| Compound | Space group | Method | Volume [Å³/atom] | experiment |
|---|---|---|---|---|
| Rb₄RuO₄ | C2/m, No. 12 | PBEsol | 20.8 | - |
| CaLaFe₂O₆ | Pmn2₁, No. 31 | r²SCAN+U | 11.5 | CaLaFe2O6 (P-1): volume 12.11 Å³/atom (diffraction) |
| CuCrTiS4 | Cm | r2SCAN | 16.8 | - |
| La₅YAl₆ | Immm, No. 71 | r2SCAN | 26.9 | - |
| MgFeCl₅ | C2/c, No. 15 | r²SCAN+U+rVV10 | 25.8 | - |
| Ba₂Mg₂SeS₃ | Pmm2, No. 25 | r2SCAN | 26.3 | - |
| Au₂TiSi | Cmcm, No. 63 | r2SCAN | 16.1 | - |
| C₁₆H₄F₆P₂O₂ | P1̄, No. 2 | HSE06+D3 | 12.2 | - |